First-principles data

aluminum antimonide (AlSb) by PET-OMAD-S (machine-learned potential) → mean linear thermal expansion coefficient at 300 K 2.608 10⁻⁶/K, mean Grüneisen parameter at 300 K 0.301, heat capacity at constant pressure at 300 K 45.50 J/(mol K), entropy at 298.15 K 65.10 J/(mol K); vs measured: linear thermal expansion coefficient = 4 10⁻⁶/K (zincblende, 300 K), Grüneisen parameter = 0.6 (high-temperature value, thermal expansion), heat capacity = 48.4 J/(mol K) (273 K), standard entropy = 15.36 cal/(mol K) (298 K)
NaLi2S (space group #164), element: Na, at: M by PBEsol, harmonic → ratio of the lowest phonon gap's upper edge to its lower (1 if there is no gap) by PBEsol 1, zero-point energy by PBEsol 43.7 meV per atom, vibrational entropy at 298 K by PBEsol 114.8 J/(mol K), lowest phonon at M (negative if imaginary) by PBEsol 55 cm⁻¹, mean frequency of Na's vibrations by PBEsol 82 cm⁻¹, mean force constant of Na by PBEsol 10 N/m
WMo3 (space group #123) by PET-OMAD-S (machine-learned potential) → lowest optical phonon at the zone centre (negative if imaginary) 132.4 cm⁻¹, mean linear thermal expansion coefficient at 300 K 5.382 10⁻⁶/K, thermal expansion coefficient across the c axis at 300 K 5.351 10⁻⁶/K, thermal expansion coefficient along the c axis at 300 K 5.445 10⁻⁶/K, mean Grüneisen parameter at 300 K 1.727, heat capacity at constant pressure at 300 K 94.20 J/(mol K)
BaCu5S4 (space group Cm) by PET-MAD, harmonic (on a structure that the potential relaxed and DFT didn't) → ratio of the lowest phonon gap's upper edge to its lower (1 if there is no gap) by a learned potential 1.09, zero-point energy by a learned potential 31.2 meV per atom, vibrational entropy at 298 K by a learned potential 358 J/(mol K), harmonic heat capacity at 298 K by a learned potential 233 J/(mol K)
MgHfSi (space group #129) by a learned potential, quasi-harmonic to first order, at constant pressure, on a structure that the potential relaxed and DFT didn't → heat capacity at constant pressure at 300 K by a learned potential 68.4 J/(mol K)
zinc-blende aluminum nitride (AlN) by PET-OMAD-S (machine-learned potential) → mean linear thermal expansion coefficient at 300 K 3.198 10⁻⁶/K, mean Grüneisen parameter at 300 K 0.765, heat capacity at constant pressure at 300 K 30.90 J/(mol K), entropy at 298.15 K 21.16 J/(mol K); vs measured: AlN (P63mc): heat capacity = 30.2 J/(mol K) (300 K, tabulated as constant-volume specific heat), standard entropy = 20.17 J/(mol K) (298.15 K); AlN (wurtzite, P63mc): linear thermal expansion coefficient = 4.4 10⁻⁶/K (ceramic, 298 to 673 K)
Pb2MoWO8 (space group #82) by PBEsol → mean electronic relative permittivity 5.306, mean linear thermal expansion coefficient at 300 K 14.95 10⁻⁶/K, mean Grüneisen parameter at 300 K 1.495, heat capacity at constant pressure at 300 K 240.8 J/(mol K), entropy at 298.15 K 324.8 J/(mol K), long-wavelength refractive index (mean over directions) 2.303
LuIrBe (space group #194) by PBEsol, quasi-harmonic to first order, at constant pressure, with the electrons' part, if any → heat capacity at constant pressure at 300 K by PBEsol 67.5 J/(mol K)
Cd4B6O13 (space group #217), element: Cd by r2SCAN, harmonic, at constant volume → harmonic heat capacity at 298 K by r2SCAN 336 J/(mol K)
Na2AgVSe4 (space group #121), element: Na by a learned potential, harmonic, at constant volume, on a structure that the potential relaxed and DFT didn't → harmonic heat capacity at 298 K by a learned potential 189.6 J/(mol K)
LiMgSCl (space group #129) by PBEsol, harmonic → ratio of the lowest phonon gap's upper edge to its lower (1 if there is no gap) by PBEsol 1, zero-point energy by PBEsol 39.2 meV per atom, vibrational entropy at 298 K by PBEsol 109.6 J/(mol K), harmonic heat capacity at 298 K by PBEsol 90.8 J/(mol K)
AgGaI4 (space group #82) by a learned potential, quasi-harmonic to first order, at constant pressure, on a structure that the potential relaxed and DFT didn't → heat capacity at constant pressure at 300 K by a learned potential 150.6 J/(mol K)
ScZr (space group #59) by PBEsol, quasi-harmonic to first order, at constant pressure → heat capacity at constant pressure at 300 K by PBEsol 49.8 J/(mol K)
beryllium chloride (BeCl2) (space group #152) by PET-OMAD-S (machine-learned potential) → entropy at 298.15 K 81.12 J/(mol K); vs measured: BeCl2 (phase not stated): standard entropy = 20.5 cal/(mol K)
Li2AgPb (space group #216) by PET-OMAD-S (machine-learned potential) → lowest optical phonon at the zone centre (negative if imaginary) 108.9 cm⁻¹, mean linear thermal expansion coefficient at 300 K 27.77 10⁻⁶/K, mean Grüneisen parameter at 300 K 1.733, heat capacity at constant pressure at 300 K 97.08 J/(mol K), entropy at 298.15 K 150.64 J/(mol K)
Hf2TiN3 (space group #139) by PET-OMAD-S (machine-learned potential) → lowest optical phonon at the zone centre (negative if imaginary) 121.8 cm⁻¹, mean linear thermal expansion coefficient at 300 K 5.033 10⁻⁶/K, mean Grüneisen parameter at 300 K 1.340, heat capacity at constant pressure at 300 K 115.92 J/(mol K), entropy at 298.15 K 120.42 J/(mol K)
HgNiF6 (space group #148), temperature: 300 by PET-OMat, anharmonic (SCPH), at 300 K (on a structure that the potential relaxed and DFT didn't) → volume at 300 K by SCPH in a learned potential 13.92 Å³ per atom, vibrational entropy at 300 K by SCPH in a learned potential 216.8 J/(mol K)
orthorhombic cobalt ditelluride (space group #58) by PBEsol+DMFT at 600 K with a fixed double counting, paramagnetic → paramagnet's gap by DMFT 0.0 eV, mass enhancement by DMFT 1.8, electronic heat capacity coefficient γ by DMFT, per formula unit 13.0 mJ/(mol K²), largest instantaneous local moment along one axis by DMFT 1.44 μB, paramagnet's largest lasting local moment along one axis by DMFT 0.5 μB; vs measured: band gap = 0 eV (a metal, no gap), Sommerfeld coefficient = 12.45 mJ/(mol K²) (below 7 K, from the heat capacity, on a single crystal)
SrPd2Si2 (space group I4/mmm) by PBEsol → lowest optical phonon at the zone centre (negative if imaginary) 104.2 cm⁻¹, mean linear thermal expansion coefficient at 300 K 13.64 10⁻⁶/K, mean Grüneisen parameter at 300 K 1.945, heat capacity at constant pressure at 300 K 120.70 J/(mol K), entropy at 298.15 K 165.95 J/(mol K)
Tl2ICl (space group #225), temperature: 300 by PET-OMAD, anharmonic (SCPH), at 300 K (on a structure that the potential relaxed and DFT didn't) → volume at 300 K by SCPH in a learned potential 32.86 Å³ per atom, vibrational entropy at 300 K by SCPH in a learned potential 244.8 J/(mol K)
Sr2PbTiO6 (space group #14) by r2SCAN, harmonic → ratio of the lowest phonon gap's upper edge to its lower (1 if there is no gap) by r2SCAN 1.22, zero-point energy by r2SCAN 53.8 meV per atom, vibrational entropy at 298 K by r2SCAN 238 J/(mol K)
InAl3As4 (space group P-43m) by PET-OMAD-S (machine-learned potential) → lowest optical phonon at the zone centre (negative if imaginary) 56.74 cm⁻¹, mean linear thermal expansion coefficient at 300 K 4.256 10⁻⁶/K, mean Grüneisen parameter at 300 K 0.521, heat capacity at constant pressure at 300 K 181.36 J/(mol K), entropy at 298.15 K 249.28 J/(mol K)
YSnGe (space group #63), element: Sn by PBEsol, harmonic → ratio of the lowest phonon gap's upper edge to its lower (1 if there is no gap) by PBEsol 1, zero-point energy by PBEsol 24.3 meV per atom, vibrational entropy at 298 K by PBEsol 115.8 J/(mol K), mean frequency of Sn's vibrations by PBEsol 109 cm⁻¹, mean force constant of Sn by PBEsol 95 N/m, root-mean-square displacement of Sn along one axis at 0 K by PBEsol 0.039 Å
hafnon (hafnium silicate) (HfSiO4) by PBEsol, quasi-harmonic to first order, at constant pressure → heat capacity at constant pressure at 300 K by PBEsol 102.0 J/(mol K)
TlGe2SbSe6 (space group #1), element: Tl by a learned potential, harmonic, on a structure that the potential relaxed and DFT didn't → ratio of the lowest phonon gap's upper edge to its lower (1 if there is no gap) by a learned potential 1.3, zero-point energy by a learned potential 25.6 meV per atom, vibrational entropy at 298 K by a learned potential 428 J/(mol K), mean frequency of Tl's vibrations by a learned potential 34 cm⁻¹
Rh2As (space group #225) by PBEsol, quasi-harmonic to first order, at constant pressure, with the electrons' part, if any → heat capacity at constant pressure at 300 K by PBEsol 71.4 J/(mol K)
CdZnTe2 (space group #115), element: Te by r2SCAN, harmonic → ratio of the lowest phonon gap's upper edge to its lower (1 if there is no gap) by r2SCAN 1, zero-point energy by r2SCAN 20.7 meV per atom, vibrational entropy at 298 K by r2SCAN 177.6 J/(mol K), harmonic heat capacity at 298 K by r2SCAN 96.8 J/(mol K), mean frequency of Te's vibrations by r2SCAN 110 cm⁻¹, root-mean-square displacement of Te along one axis at 298 K by r2SCAN 0.115 Å
Mg2Cd (space group #63) by PET-OMAD-S (machine-learned potential) → mean linear thermal expansion coefficient at 300 K 29.69 10⁻⁶/K, mean Grüneisen parameter at 300 K 2.003, heat capacity at constant pressure at 300 K 75.21 J/(mol K), entropy at 298.15 K 113.25 J/(mol K)
Cd2ZnS3 (space group P3m1) by PET-OMAD-S (machine-learned potential) → lowest optical phonon at the zone centre (negative if imaginary) 37.78 cm⁻¹, mean linear thermal expansion coefficient at 300 K 4.869 10⁻⁶/K, mean Grüneisen parameter at 300 K 0.555, heat capacity at constant pressure at 300 K 138.30 J/(mol K), entropy at 298.15 K 206.70 J/(mol K)
MnP-type tungsten phosphide (WP) by PET-OMAD, quasi-harmonic to first order, at constant pressure (on a structure that the potential relaxed and DFT didn't) → heat capacity at constant pressure at 300 K by a learned potential 43.8 J/(mol K)
Ti2Fe (space group #140) by PET-OMAD-S (machine-learned potential) → lowest optical phonon at the zone centre (negative if imaginary) 130.5 cm⁻¹, mean linear thermal expansion coefficient at 300 K 9.558 10⁻⁶/K, mean Grüneisen parameter at 300 K 1.469, heat capacity at constant pressure at 300 K 70.95 J/(mol K), entropy at 298.15 K 93.27 J/(mol K)
terbium phosphate (TbPO4) (space group #63) by PET-OMat, quasi-harmonic to first order, at constant pressure (on a structure that the potential relaxed and DFT didn't) → heat capacity at constant pressure at 300 K by a learned potential 103.8 J/(mol K); vs measured: TbPO4 (I41/amd): heat capacity = 105.3 J/(mol K) (298.15 K, fit to adiabatic calorimetry)